[experimental] H18PbC6I6N2 (P21/c, Z = 2, 173 K, diffraction): volume of the unit cell = 1064 Å³
[experimental] Sc2CrIr5B2 (Ti3Co5B2 type, P4/mbm, Z = 2, 298 K): volume of the unit cell = 269.2 Å³